Calculated properties

PbSn3Po4 (Cmmm) | r2SCAN+rVV10 | calculated band gap with spin-orbit coupling: 0.00 eV
trigonal Cs3Pb2Cl9 (P-3m1, No. 164) | HSE06 hybrid DFT | calculated band gap with spin-orbit coupling: 0.00 eV
rhombohedral La9AlGe3S21 (R3, No. 146) | HSE06 hybrid DFT | calculated band gap with spin-orbit coupling: 2.84 eV
orthorhombic Ti6InSn (Amm2, No. 38) | r2SCAN meta-GGA | calculated band gap with spin-orbit coupling: 0.00 eV
tetragonal Hf2Ni2Rh4C (I4/mmm, No. 139) | HSE06 hybrid DFT | calculated band gap with spin-orbit coupling: 0.00 eV
orthorhombic NbAsTe (Immm, No. 71) | HSE06 hybrid DFT | calculated band gap with spin-orbit coupling: 0.00 eV
orthorhombic Hf3Co (Cmcm, No. 63) | r2SCAN meta-GGA | calculated band gap with spin-orbit coupling: 0.00 eV
LaZn2Sn2 (I4/mmm) | r2SCAN meta-GGA | calculated band gap with spin-orbit coupling: 0.00 eV
monoclinic HfNb8 (C2/m, No. 12) | r2SCAN meta-GGA | calculated band gap with spin-orbit coupling: 0.00 eV
Na5Np3O12 (P-62m) | r2SCAN+U | calculated band gap with spin-orbit coupling: 0.00 eV
Ca3TbAlTi3O12 (R3) | B3LYP (remark: 4f levels left out) | calculated band gap with spin-orbit coupling: 4.85 eV
rhombohedral Li4SmY3Te8 (R-3m, No. 166) | HSE06 hybrid DFT (remark: 4f levels left out) | calculated band gap with spin-orbit coupling: 1.25 eV
orthorhombic HgS (Pnma, No. 62), temperature: 900, carriers: electrons, doping: 19 | r2SCAN's bands with HSE06's correction to the gap (with spin-orbit coupling) | calculated band gap with spin-orbit coupling: 2.34 eV [lab value: HgS (P3221): band gap 2.0 eV]
monoclinic Co2PtSe6 (C2/m, No. 12) | HSE06 hybrid DFT | calculated band gap with spin-orbit coupling: 0.00 eV
tetragonal Cs2KTl2Br7 (I4/mmm, No. 139) | HSE06 hybrid DFT | calculated band gap with spin-orbit coupling: 0.00 eV
CdGe0.75Si0.25P2 (I-42d), random alloy | HSE06 hybrid DFT | calculated band gap with spin-orbit coupling: 1.91 eV
orthorhombic HfCu6Al6 (Immm, No. 71) | r2SCAN meta-GGA | calculated band gap with spin-orbit coupling: 0.00 eV
MgGe0.375Si0.625As2 (I-42d), random alloy | HSE06 hybrid DFT | calculated band gap with spin-orbit coupling: 1.80 eV
orthorhombic AgCuSn2S4 (Fmm2, No. 42) | HSE06 hybrid DFT | calculated band gap with spin-orbit coupling: 0.00 eV
TlTe (I4/mcm) | HSE06 hybrid DFT | calculated band gap with spin-orbit coupling: 0.00 eV
orthorhombic TiNbPtAl (Pmmm, No. 47) | r2SCAN meta-GGA | calculated band gap with spin-orbit coupling: 0.00 eV
monoclinic Rb2Te2Se3 (C2/m, No. 12) | r2SCAN+rVV10 | calculated band gap with spin-orbit coupling: 0.00 eV
InxAl1−xAs (x = 0.244) (F-43m, No. 216), statistically disordered mixed crystal | HSE06 hybrid DFT | calculated band gap with spin-orbit coupling: 1.97 eV | calculated least direct gap: 2.22 eV | calculated gap bowing: 0.12 eV
SnAs4O12 (Pbcn), gap: HSE06, wavelength: 589, thickness: 500 | HSE06 (with r2SCAN's spin-orbit coupling added) | calculated band gap with spin-orbit coupling: 4.33 eV | calculated excess of the least direct gap over the band gap with spin-orbit coupling: 0.00 eV
monoclinic CuNiI4 (C2, No. 5) | r2SCAN+U+rVV10 | calculated band gap with spin-orbit coupling: 0.00 eV
orthorhombic Fe2CoPt3 (Cmmm, No. 65) | r2SCAN meta-GGA | calculated band gap with spin-orbit coupling: 0.00 eV
Pd8Bi4Se (Pmm2) | r2SCAN meta-GGA | calculated band gap with spin-orbit coupling: 0.00 eV
HfZrTiNi2Pd2As4 (Pm) | r2SCAN meta-GGA | calculated band gap with spin-orbit coupling: 0.00 eV
orthorhombic LiHg2I (Cmcm, No. 63) | HSE06 hybrid DFT | calculated band gap with spin-orbit coupling: 0.00 eV
tetragonal Hf2Mo (I4/mmm, No. 139) | r2SCAN meta-GGA | calculated band gap with spin-orbit coupling: 0.00 eV
Hg2SnGeAs4 (I-4) | HSE06 hybrid DFT | calculated band gap with spin-orbit coupling: 0.00 eV
Co2RuIr2 (P-3m1) | r2SCAN meta-GGA | calculated band gap with spin-orbit coupling: 0.00 eV